CsTlMnO3 (P21/m); r²SCAN+U; largest atomic magnetic moment: 2.57 Bohr magnetons; J<sub>s</sub>: 0.00 T; lowest energy among non-FM spin configurations, referenced to FM: -78 meV per magnetic atom
hexagonal lead hydroxychloride (P6<sub>3</sub>mc, #186); r2SCAN; theoretical min. direct gap: 3.90 eV
orthorhombic LiLaSnGe (Cmcm, #63); PBEsol; phonon-limited electrical resistivity at 300 K in the lowest-resistivity direction: 21.58 μΩ-cm; ratio of the largest to the smallest principal resistivity: 5.65; resistivity due to phonon scattering at 77 K, calculated with Ziman's formula: 6.23 μΩ-cm; phonon-limited temperature coefficient of resistivity α (300 K): 0.35 % per K; electron mean free time in the Drude model at 300 K: 13.6 fs; Drude plasma frequency ω<sub>p</sub> from PBEsol: 3.30 eV
RuPo2 (Pbcn); r²SCAN+rVV10; E<sub>f</sub>: -0.04 eV per atom
orthorhombic ThGeH (Cmcm, #63); linear response in PBEsol; dimensionless e-ph coupling constant: 0.52
CsWO2F3 (Imma); r2SCAN; theoretical band gap: 4.58 eV
cubic Y<sub>3</sub>Ag<sub>3</sub>Sb<sub>4</sub> (I-43d, #220); r2SCAN; E<sub>f</sub>: -0.72 eV per atom
orthorhombic KNaO (Cmcm, #63); r²SCAN+rVV10; D<sub>calc</sub>: 2.38 g cm⁻³; formation energy with respect to competing phases: 202 meV/atom; energy of cohesion: 2.74 eV per atom
alpha-beryllium hydride, (110) surface plane; r2SCAN; surface energy γ: 0.19 J m-2
trigonal palladium ditelluride (P-3m1, #164), -3% uniaxial strain parallel to [11-20]; PBEsol; avg. transverse strain ε<sub>T</sub>: 1.148 %
LaCuBi2 (I4/mmm); r²SCAN+rVV10; net spin moment: 0.00 Bohr magnetons per atom
trigonal BaGeTeO<sub>6</sub> (P312, #149); r2SCAN; bulk modulus: 106 GPa
tetragonal Li<sub>3</sub>CuS<sub>4</sub> (I-42m, #121); r²SCANh; mean atomic volume: 19.9 A^3/atom
tetragonal Ni<sub>5</sub>InGe (P4/mmm, #123); r2SCAN; net spin moment: 0.00 Bohr magnetons per atom
rhombohedral ScGaAlInO<sub>6</sub> (R3, #146); LDA; transverse wave speed c<sub>T</sub> in a polycrystalline solid: 3.963 km s⁻¹; Debye characteristic temperature from elastic data: 609.9 K
ilmenite-type sodium niobate; PBEsol; D<sub>calc</sub>: 4.253 g cm⁻³; mean nearest-neighbour distance: 1.986 Å; lattice constant a: 5.330 Å; c-axis lattice parameter: 15.61 Å; average distance d<sub>avg</sub> from Na to the 6 nearest atoms: 2.408 Å [experimental value: a = 5.335, c = 15.611 Å (powder, Powder X-ray Rietveld refinement); NaNbO3 (lueshite, Pbcm): density = 4.44 g/cm³]
zinc-blende ZnSe (F-43m); r²SCAN+rVV10; E<sub>f</sub>: -0.83 eV per atom [experimental value: formation enthalpy = -163 kJ/mol, or -0.8447 eV/atom (298 K)]
C15 LaNi<sub>2</sub> (Fd-3m, #227); MACE-MPA-0 (machine-learned potential); mean atomic volume: 16.6 A^3/atom [experimental value: volume = 15.86 Å³/atom (diffraction)]
tetragonal NdPd₂O₄ (I4₁/a, tetragonal); PBE (remark: 4f moments left out); J<sub>s</sub>: 0.03 T; Fermi-level spin polarization magnitude: 15 %; lowest energy among non-FM spin configurations, referenced to FM: 1 meV per magnetic atom
orthorhombic Rb<sub>2</sub>CaSnPo<sub>4</sub> (Cmc2<sub>1</sub>, #36); r²SCAN+rVV10; D<sub>calc</sub>: 6.11 g cm⁻³; formation energy with respect to competing phases: 23 meV/atom; energy of cohesion: 3.04 eV per atom
rhombohedral Ca₄BiAsI₂ (R-3m, rhombohedral); PBEsol; mean atomic volume: 32.0 A^3/atom
ScInAlN3 (P3m1), +3% uniaxial strain along [0001], other dimensions held; PET-OMat-S (machine-learned potential); lowest zone-center optical phonon frequency (negative if imaginary): 108.2 cm⁻¹
Mn2TiBr6 (P-31m); r²SCAN+U+rVV10; E<sub>f</sub>: -1.33 eV per atom
tetragonal Ca<sub>2</sub>ScHfSb<sub>2</sub> (P-4m2, #115); r2SCAN; mean atomic volume: 26.8 A^3/atom
CuW3TeI5 (P-1); r²SCAN+rVV10; mean atomic volume: 30.3 A^3/atom
B3O4F (P21); evGW0 from r²SCAN; minimum direct band gap (evGW0): 12.80 eV
orthorhombic LaTiSe<sub>3</sub> (Cmcm, #63); r2SCAN; mean atomic volume: 23.9 A^3/atom
CrN2 (P63/mmc); PBE; mean atomic volume: 7.9 A^3/atom
cubic NbRhZn<sub>2</sub> (Fm-3m, #225); r2SCAN; E<sub>f</sub>: -0.17 eV per atom
NbRuN (P4/nmm); PET-OMat-S (machine-learned potential); G<sub>VRH</sub>: 149.1 GPa; VRH Young's modulus: 378.5 GPa; elastic modulus C<sub>11</sub>: 457.9 GPa; elastic modulus C<sub>12</sub>: 264.4 GPa; elastic modulus C<sub>13</sub>: 150.5 GPa; elastic modulus C<sub>33</sub>: 434.1 GPa
tetragonal Zr<sub>2</sub>Ag (I4/mmm, #139), biaxially strained by +1.5% in the (001) plane; PET-OMat-S (machine-learned potential); mean atomic volume: 21.7 A^3/atom [experimental value: unstrained Zr2Ag (I4/mmm): volume = 21.08 Å³/atom (diffraction)]
InGaS2 (P3m1), sheet, 4 layers; MACE-MPA-0+D3(BJ) (machine-learned potential); energy of cleavage: 0.37 J m-2